Computed values

C-type Lu2Si2O7, Ta_Lu center, 25% Ta substitution | HSE06 | cell parameter a 6.731 Å | b lattice parameter 8.869 Å | lattice constant c 4.676 Å | average distance from the dopant site to its 6 nearest neighbors 2.168 Å | change in cell volume per atom -1.621 %
Sr2HfNiO6 (P4/mmm), -0.75% biaxial strain in the (110) plane | r2SCAN | cell parameter a 4.011 Å | lattice constant c 7.705 Å | ρ 6.812 g/cm3 | ⟨d_NN⟩ 2.081 Å | shortest Sr–neighbor distance in the first coordination shell 2.675 Å | distance from strontium to the furthest atom in its first coordination sphere 2.891 Å
rhombohedral Ba1 F6 Mo1 (#148), Cr_Mo center, site fraction 1/4 | r2SCAN | cell parameter a 6.212 Å | lattice constant c 15.50 Å | average distance from the dopant site to its 6 nearest neighbors 1.897 Å | change in cell volume per atom -8.141 %
orthorhombic SiSe2 (#72) | r2SCAN0 | cell parameter a 6.190 Å | b lattice parameter 10.142 Å | lattice constant c 5.852 Å; vs measured: a = 5.998, b = 9.669, c = 5.851 Å (diffraction, on the paper's own axes)
Sc2Zr2Se3S3 (Pm) | r2SCAN | cell parameter a 6.442 Å | b lattice parameter 6.351 Å | lattice constant c 6.494 Å | ρ 4.340 g/cm3 | ⟨d_NN⟩ 2.628 Å | conventional unit-cell parameter β 119.3 degrees
rhombohedral La1 Se5 Y4 (#166) | r2SCAN | cell parameter a 4.100 Å | lattice constant c 51.01 Å
rhombohedral Cs4PbBr6 | PBEsol | cell parameter a 13.597 Å | lattice constant c 17.142 Å; vs measured: a = 13.722, c = 17.299 Å (293 K, diffraction)
trigonal Hg4 Se5 Te1 Zn2 (#156) | r2SCAN | cell parameter a 4.283 Å | lattice constant c 21.35 Å | ρ 7.124 g/cm3 | ⟨d_NN⟩ 2.607 Å
delafossite PdCoO2 (#166), As_O center, site fraction 1/14 | r2SCAN | cell parameter a 2.862 Å | lattice constant c 18.16 Å | average distance from the dopant site to its 4 nearest neighbors 2.155 Å | change in cell volume per atom 4.957 %
orthorhombic Cl1 Cr1 O1 (#59) | LAK | cell parameter a 3.230 Å | b lattice parameter 3.892 Å | lattice constant c 7.755 Å; vs measured: a = 3.179 Å (on the paper's own axes)
lime (CaO) | r2SCAN | cell parameter a 4.809 Å | ρ 3.349 g/cm3 | ⟨d_NN⟩ 2.405 Å | shortest Ca–neighbor distance in the first coordination shell 2.405 Å | distance from calcium to the furthest atom in its first coordination sphere 2.405 Å; vs measured: a = 4.8 Å (cF8), density = 3.32 g/cm³ (lime, cubic)
monoclinic ZrO2 (#14), Na_Zr center, site fraction 1/8 | HSE06 | cell parameter a 5.264 Å | b lattice parameter 5.193 Å | lattice constant c 5.328 Å | average distance from the dopant site to its 7 nearest neighbors 2.309 Å | change in cell volume per atom 1.938 %
rhombohedral Te4 Ti3 (#148), (0001)-plane biaxial strain: -1% | r2SCAN | cell parameter a 10.66 Å | lattice constant c 12.17 Å | ρ 5.437 g/cm3 | ⟨d_NN⟩ 2.710 Å | shortest Te–neighbor distance in the first coordination shell 2.706 Å | distance from tellurium to the furthest atom in its first coordination sphere 2.888 Å
orthorhombic Ga1 Gd4 S9 Sb1 (#41) | LAK | cell parameter a 13.758 Å | b lattice parameter 14.219 Å | lattice constant c 14.431 Å; vs measured: a = 13.573, b = 13.896, c = 14.098 Å (293 K, diffraction, on the paper's own axes)
tetragonal ordered In0.2Ga0.8P (#82) | r2SCAN | cell parameter a 8.755 Å | lattice constant c 5.544 Å | ρ 4.287 g/cm3 | ⟨d_NN⟩ 2.380 Å
orthorhombic Ru6 Ta1 Ti5 (#65) | r2SCAN | cell parameter a 4.368 Å | b lattice parameter 13.09 Å | lattice constant c 6.164 Å | ρ 9.675 g/cm3 | ⟨d_NN⟩ 2.660 Å | shortest Ru–neighbor distance in the first coordination shell 2.654 Å